Computed values

We ran r²SCAN on perovskite potassium magnesium hydride and found that its highest LO frequency of the IR-active modes is 1307 cm^-1.
When C24H34O14 (space group P-1) is calculated with HSE06, the calculated minimum vertical gap between the valence and conduction bands is 5.04 eV and the calculated band gap including spin-orbit coupling is 5.01 eV.
When Li4HgCl6 (space group Cm) is calculated with r2SCAN+rVV10, the average Bader volume per Li atom is 3.7 Å³, the average Bader volume per Hg atom is 18.7 Å³ and the average Bader volume per Cl atom is 29.8 Å³.
We ran r2SCAN+rVV10 on Hg6S5Se (space group C2/m) and found that its average DOS within approximately ±0.4 eV of the Fermi level is 0.384 states/eV per atom.
We ran PBEsol on Ag6AsPS8 (space group Pm) (-0.8% uniaxial strain along [100]) and found that its lowest optical-branch frequency at the BZ center (negative for an imaginary mode) is 27.07 cm^-1.
When K4P3 (space group Cmcm) is calculated with HSE06 + spin-orbit coupling, the Seebeck coefficient S (undoped, DOS scattering, 300 K) is -6 μV/K, the Seebeck coefficient S (undoped, DOS scattering, 600 K) is -11 μV/K and the Seebeck coefficient S (undoped, DOS scattering, 900 K) is -10 μV/K.
When Sc6Ni7Zn16 (space group Fm-3m) is calculated with r²SCAN, the electric field gradient V_zz at Sc is 3.31 ×10²¹ V/m², the asymmetry parameter of the electric field gradient at Sc is 0.00, the absolute value of eQV_zz/h at the scandium nucleus is 17.6 MHz and the highest-frequency Sc NQR line is 3.78 MHz.
When YCuMgSe3 (space group P21/m) is calculated with r2SCAN + spin-orbit coupling (remark: The undoped crystal's own electrons and holes change the coefficient by 10 μV/K or more up to 10¹⁸ per cm³ at 900 K, and the second set's often at heavier doping and lower temperature too. Those values hang on the gap, and on giving electrons and holes the same relaxation time. r2SCAN usually makes a gap too narrow), the electrical conductivity per relaxation time σ/τ of the undoped material in its most conductive direction at 600 K is 0.00094 ×10¹⁸ per Ω m s, the electrical conductivity per relaxation time σ/τ of the undoped material in its most conductive direction at 900 K is 0.035 ×10¹⁸ per Ω m s, the second-largest eigenvalue of the σ/τ tensor at zero doping and 600 K is 0.00063 ×10¹⁸ per Ω m s, the second-largest eigenvalue of the σ/τ tensor at zero doping and 900 K is 0.024 ×10¹⁸ per Ω m s, the undoped electrical conductivity over relaxation time along the third principal axis at 600 K is 0.00014 ×10¹⁸ per Ω m s and the undoped electrical conductivity over relaxation time along the third principal axis at 900 K is 0.0055 ×10¹⁸ per Ω m s.
We ran PBEsol on SiC (silicon carbide) (space group P3m1) (-1.5% uniaxial strain along [11-20]) and found that its cell volume per atom is 10.2 A^3/atom. As measured, unstrained SiC (51-layer polytype, R3m) has a volume of 10.34 Å³/atom (diffraction).
We ran HSE06+D3(BJ) on AgAuBr2Cl2 (space group P-1) and found that its ΔE_f is -0.44 eV atom⁻¹.
When the (110) surface of HoCd (space group Pm-3m) (ending in HoCd over HoCd) is calculated with r²SCAN, the surface energy γ is 1.11 J m⁻².
We ran HSE06 + spin-orbit coupling on conduction-band electrons in Ag(C4H4N2)(NO2) (space group C2/c) and found that its Seebeck coefficient S at T = 900 K and doping concentration 1e+18 cm⁻³ is -720 μV/K, its Seebeck coefficient S at T = 900 K and doping concentration 1e+19 cm⁻³ is -522 μV/K, its Seebeck coefficient S at T = 900 K and doping concentration 1e+20 cm⁻³ is -327 μV/K and its Seebeck coefficient S at T = 900 K and doping concentration 1e+21 cm⁻³ is -151 μV/K.